FeVO4 in P21/c; r2SCAN+U; volume 16 Å3/atom; vs lab value: FeVO4 (Cmcm): volume = 11.86 Å³/atom (diffraction)
TlAsO3 in P-31c; r2SCAN+rVV10; ρ 6.99 g/cm^3; E_compound − E_competing phases -28 meV/atom; atomization energy per atom 4.08 eV atom⁻¹
In2SeS, two-dimensional (2D) nanosheet, double layer, interlayer rotation 180°, S at the In top site; PET-OMAD-S+D3(BJ) (machine-learned potential); bilayer E_bind per unit area 0.465 J/m^2
L12 ScAl3 in Pm-3m, at 2.5 GPa; r2SCAN; N(E) within ~0.2 eV of EF 0.280 states/eV per atom; mean Fermi velocity ⟨vF⟩ 8.336 10⁵ m/s; unscreened plasma energy averaged over polarisation directions 5.980 eV; orientationally averaged ρλ figure of merit 13.05 10⁻¹⁶ Ω m²